Calculated properties

Compound; Symmetry; System; Method; Remark; Result; expt.
BaB₂S₄; Cc, monoclinic; -; r2SCANh; -; theoretical electronic band gap 3.66 eV; -
Nb₂Te₃; C2/m, monoclinic; at 300 K; r2SCAN+rVV10; "metallic, and in good metals electrons carry most of the heat; the lattice part leaves out scattering by electrons, so may be too high"; "lattice thermal conductivity along the a axis 1.8 W m-1 K-1; κ_L,b 3.3 W m-1 K-1; c-axis phonon thermal conductivity k_ph 2.9 W m-1 K-1"; -
gallium antimonide; -; -; PET-OMAD-S (machine-learned potential); -; bulk elastic modulus 48 GPa; bulk modulus 57 GPa
LiAcNbN3; C2/c; -; r2SCAN meta-GGA; -; "number of electrons in occupied 2p states per N atom 4.1; normalized first moment of the occupied N 2p projected density of states about the VBM -2.25 eV"; -
ScInS2; P63/mmc; (0001) surface; r2SCAN meta-GGA; may be polar; surface energy σ 0.58 J/m2; -
VMnCAs; P3̄m1, trigonal; -; r2SCAN meta-GGA; -; "number of electrons in occupied 4s states per As atom 1.7; arsenic 4s band centre (filled states only, Fermi level at zero) -11.85 eV; number of electrons in occupied 4p states per As atom 3.7; arsenic 4p band centre (filled states only, Fermi level at zero) -4.21 eV"; -
non-crystalline Al₂O₃-La₂O₃ (33 mol% La₂O₃, balance Al₂O₃); -; -; r2SCAN+rVV10; a learned potential made the glass; density 4.43 g/cm³; -
Mg2PtCu; I-4m2; -; r2SCAN meta-GGA; -; "main component V_zz of the EFG tensor at Cu -2.47 ×10²¹ V/m²; EFG asymmetry parameter η at the Cu site 0.00; size of the Cu NMR quadrupolar coupling C_Q 13.1 MHz; highest Cu NQR frequency 6.56 MHz"; -
PrRu₄As₁₂; Im3̄, cubic; -; r2SCAN meta-GGA; -; "number of electrons in occupied 4p states per As atom 3.3; arsenic 4p band centre (filled states only, Fermi level at zero) -3.26 eV"; -
GeS on WSi2N4; -; -; r2SCAN+rVV10; -; "areal binding energy 19.33 meV/Å²; van der Waals gap 3.358 Å; interfacial dipole step ΔV 0.182 eV"; -
Rh (001)/wurtzite-type BeO (112̄0); -; -; r2SCAN+rVV10; -; interlayer distance at the interface 2.14 Å; -
PbO2; Pnma; -; GW (G0W0 from HSE06); -; theoretical electronic band gap 0.63 eV; PbO2 (β, P42/mnm): optical gap 1.7 eV